crystal	symmetry	system	functional	remark	result	expt.
ferroelectric cesium dihydrogen phosphate	-	-	r2SCAN meta-GGA	-	cell volume per atom 14.7 A^3/atom	volume 14.64 Å³/atom (diffraction)
Rh5Zn	P4/mmm	+0.8% biaxial strain in the (001) plane	SevenNet-0 (machine-learned potential)	-	lowest zone-centre optic mode frequency (negative when imaginary) 61.79 cm⁻¹	-
Ba3MgTaNbO9	P3m1	(01-11)-oriented surface	r2SCAN meta-GGA	-	γ_surf 1.16 J/m²	-
Fe3CuSi4	R3	-	HSE06 hybrid DFT	-	magnetic moment 0.38 μB per atom	-
MoMnIr6	P4/mmm	-	r2SCAN + spin-orbit coupling	-	μ₀M_spin 0.36 T	-
Y2MnRh4Ge3	P-4m2	-	r2SCAN meta-GGA	-	max. atomic-sphere spin moment ms 3.66 μ_B	-
Cu2InAlSe4	I-42m	electrons	HSE06 + spin-orbit coupling	-	largest ratio of power factor to scattering time at 300 K 1.4 ×10¹⁰ W/(m K² s); largest ratio of power factor to scattering time at 600 K 5.4 ×10¹⁰ W/(m K² s); largest ratio of power factor to scattering time at 900 K 14 ×10¹⁰ W/(m K² s)	-
Na4P4O8N4H4·2H2O	C2/c	-	r2SCAN meta-GGA	-	E(VB) − E(VB−1) 0.00 eV	-
Fr2KLaI6	Fm-3m	-	r2SCAN+D3(BJ)	-	one-third of the trace of the high-frequency dielectric tensor 3.090; static refractive index n(0) averaged over directions 1.758; optical anisotropy Δn (ne − no) 0.000	-
amorphous TiHfOx (Ti:Hf = 61:39)	-	-	r2SCAN+rVV10	a learned potential made the glass	density 6.25 g/cm^3	-
Y2NiSn	P21/m	-	r2SCAN meta-GGA	-	elastic tensor component C46 -1.5 GPa	-
LaPtGeSi2	I4mm	-	r2SCAN meta-GGA	-	average Bader charge of La 1.60 e; average Bader charge of Pt -1.81 e; average Bader charge of Ge -0.48 e; average Bader charge of Si 0.35 e	-
chalcopyrite GaAlAs2	I-42d	(101) surface, ending in half a plane of As over Ga, As and Al	r2SCAN meta-GGA	-	energy separation of unfilled surface states below the conduction-band bottom 0.67 eV; mean in-plane tensile surface stress 1.9 N/m	-
SrMgSi	Pnma	point defect V_Mg, in the growth that favours it most	r2SCAN with HSE06 band edges	-	E_form (EF at midgap) 1.30 eV	-
C6H21BN3P	Cc	-	r2SCAN+rVV10	-	shear modulus 4.9 GPa; Young's modulus 12.7 GPa; Poisson's ratio ν 0.29; density 1.14 g/cm^3; bulk modulus 10.1 GPa; AU 1.3	-
In4Sn3O12(100) with a VIr3(110) overlayer	-	-	r2SCAN+rVV10 with HSE06 band edges	this method failed a lab check: a barrier's change between two metals on one substrate	electron injection barrier -0.37 eV; hole injection barrier 3.15 eV	-
TiNbCo2	P4/mmm	-	r2SCAN meta-GGA	-	3d-projected local density of states at the Fermi level per eV per titanium atom 0.82; 4d-projected local density of states at the Fermi level per eV per niobium atom 0.95; 3d-projected local density of states at the Fermi level per eV per cobalt atom 0.27	-
Ag2BiO3	Pnna	-	r2SCAN meta-GGA	-	4d-projected local density of states at the Fermi level per eV per silver atom 0.014; 6s-projected local density of states at the Fermi level per eV per bismuth atom 0.070; 6p-projected local density of states at the Fermi level per eV per bismuth atom 0.013; 2p-projected local density of states at the Fermi level per eV per oxygen atom 0.067	-
VCoNiSi3	R3m	-	RPA@r2SCAN	-	E_form -0.33 eV/atom	-
Sc4GeTe3	Cmmm	-	r2SCAN meta-GGA	-	phonon energy at 50% accumulation of the 77 K electrical resistivity 14 meV	-
NbW2Mo	Fm-3m	-	r2SCAN meta-GGA	-	density of states at the Fermi level with spin-orbit coupling 0.44 per eV per atom	-
Sr2YAlTe5	Cmc21	point defect Mg_Al	r2SCAN+rVV10 with HSE06 band edges	-	PL FWHM (300 K, electron capture, initial charge 0) 0.43 eV	-
Zr2Ta3Mo	R-3m	-	r2SCAN meta-GGA	-	density of states at the Fermi level with spin-orbit coupling 1.21 per eV per atom	-
Mo3Al2Si4	C2	-	r2SCAN meta-GGA	-	density of states at the Fermi energy 0.49 per eV per atom	-